Calculated properties

With r2SCAN, we obtain for scheelite-type scandium vanadate (No. 88) an incompressibility of 174 GPa. In experiments on ScVO4 (zircon, I41/amd), the bulk modulus is 178 GPa (300 K, high-pressure powder XRD). With r2SCAN with independent particles and HSE06's gap, where absorption reaches 1 per μm, we obtain for LaAgSe2 (P21/c) (gap: HSE06, wavelength: 589, thickness: 500) a photon energy at α = 1 × 10⁴ cm⁻¹ of 1.89 eV. With PBEsol, we obtain for B2 cesium chloride (at p = 4.5 GPa) a static dielectric constant of 6.1. Experiment gives CsCl (Pm-3m) at ambient pressure a static permittivity of 7.2 (table mostly at 300 K). Calculations on Zr2HfC3 (P-3m1) with PBEsol yield a ΔH<sub>f</sub> of -0.96 eV/atom. Calculations on samarium lutetium molybdenum telluride (Sm<sub>3</sub>Lu<sub>3</sub>MoTe<sub>2</sub>) (No. 62) with r2SCAN (remark: 4f moments left out; the magnetic order is undecided) yield a magnetization M of 0.04 μ_B/atom. Calculations on rubidium sodium cobalt oxide (RbNa<sub>2</sub>CoO<sub>2</sub>) (No. 139) with r2SCAN yield an average volume per atom of 16.9 Å3/atom. With r2SCAN+rVV10, we obtain for Br2 Pb2 Se1 (No. 62) a minimum optical phonon frequency at q = 0 of 24 cm⁻¹, a frequency of the highest optical mode at the Γ point (LO–TO splitting included) of 163 cm⁻¹ and a mean wavenumber of the polar vibrational modes of 55 cm⁻¹. Calculations on Heusler Co2MnSb (Fm-3m) with r2SCAN yield an average volume per atom of 13.3 Å3/atom. Calculations on antiperovskite Ti<sub>3</sub>InC with PBEsol yield a ratio of the resistivity along the least conductive direction to that along the most conductive of 1.00, a phonon-limited resistivity along the most conductive direction at 300 K of 39.90 μΩ cm, a resistivity of a square wire of width 8 nm at 300 K of 61.6 μΩ cm, a Drude scattering time τ at 300 K of 15.3 fs, a plasma frequency (PBEsol) of 2.83 eV and a resistivity due to phonon scattering at 77 K, calculated with Ziman's formula of 4.82 μΩ cm. Calculations on Ge1 O6 Sr1 Te1 (No. 149) with r2SCAN yield a ΔH<sub>f</sub> of -1.97 eV/atom. With r2SCAN, we obtain for a (100)-oriented surface of lanthanum nickel germanide (LaNi<sub>2</sub>Ge<sub>2</sub>) (No. 139) (6.2 Å thick) a calculated band gap E<sub>g</sub> of 0.00 eV. Measurements on bulk LaNi2Ge2 (I4/mmm) find a band gap of 0 eV (a metal, no gap). Calculations on chromium molybdenum sulfide (CrMo<sub>2</sub>S<sub>4</sub>) (No. 12) with r2SCAN+rVV10 yield a magnetization M of 0.00 μ_B/atom. Calculations on potassium manganese molybdenum fluoride (KMnMoF<sub>6</sub>) (No. 216) with r2SCAN yield a magnetization M of 0.22 μ_B/atom. Calculations on RuCuAl2 (P4/mmm) with WC yield a density of electronic states g(E) within roughly 0.2 eV on either side of the Fermi level of 0.298 states/eV per atom and a Fermi velocity averaged over the Fermi surface of 6.620 10⁵ m/s. Calculations on half-Heusler LiAlSi (+1% (110) biaxial strain) with PBEsol yield a volumetric mass density of 1.961 g/cc, a mean nearest-neighbour (NN) spacing of 2.566 Å, a minimum first-shell distance around Li of 2.569 Å, a distance from lithium to the furthest atom in its first coordination sphere of 2.579 Å and a strain perpendicular to the (110) plane of -0.414 %. With PBEsol, we obtain for zincblende cadmium telluride (No. 216) (+3% (001) biaxial strain, out-of-plane dimension fixed) a calculated smallest direct gap of 0.443 eV. Experimentally, unstrained CdTe (sphalerite, F-43m) has a band gap of 1.5 eV (at Γ). With r2SCANh, we obtain for lithium cobalt oxide (LiCo<sub>2</sub>O<sub>4</sub>) (No. 10) a calculated band gap E<sub>g</sub> of 1.57 eV. With r2SCAN, we obtain for lanthanum thulium oxide (La<sub>2</sub>Tm<sub>4</sub>O<sub>9</sub>) (No. 148) (remark: 4f levels left out) a calculated band gap E<sub>g</sub> of 3.69 eV. Calculations on Pt5AlP (P4/mmm) with PBEsol yield a resistivity of a square wire of width 8 nm at 300 K of 46.8 μΩ cm. With a constant relaxation time in r2SCAN with spin-orbit coupling, we obtain for strontium magnesium bismuth hydride (SrMgBiH) (No. 156) (temperature: 600, doping: 20) an n-type Seebeck coefficient S (CRTA, n = 10²⁰ cm⁻³, T = 600 K) of -213 μV K⁻¹ and a Seebeck coefficient at 600 K and a hole concentration of 10²⁰ cm⁻³ in the constant relaxation time approximation of 191 μV K⁻¹. With r2SCAN, we obtain for MnIr<sub>3</sub>Al<sub>2</sub> intermetallic (No. 164) a volumetric mass density of 13.94 g/cc, an atomisation energy per atom of 6.16 eV/atom and a total density of states (TDOS) at E<sub>F</sub> of 0.171 per eV per atom. With HSE06, we obtain for CaMg2P2 (P-3m1) a calculated smallest direct band-gap energy E<sub>g</sub>,dir of 3.19 eV, a volumetric mass density of 2.32 g/cc and an energy relative to competing phases of -108 meV per atom. With r2SCAN, we obtain for Fe<sub>4</sub>CoRh<sub>3</sub> intermetallic (No. 229) a volumetric mass density of 9.43 g/cc, an energy relative to competing phases of 25 meV per atom, an atomisation energy per atom of 5.17 eV/atom and a total density of states (TDOS) at E<sub>F</sub> of 0.80 per eV per atom. With r2SCAN+D4, we obtain for Bi2O2S (Pnnm) a minimum optical phonon frequency at q = 0 of 15 cm⁻¹, a frequency of the highest optical mode at the Γ point (LO–TO splitting included) of 548 cm⁻¹ and a mean wavenumber of the polar vibrational modes of 54 cm⁻¹.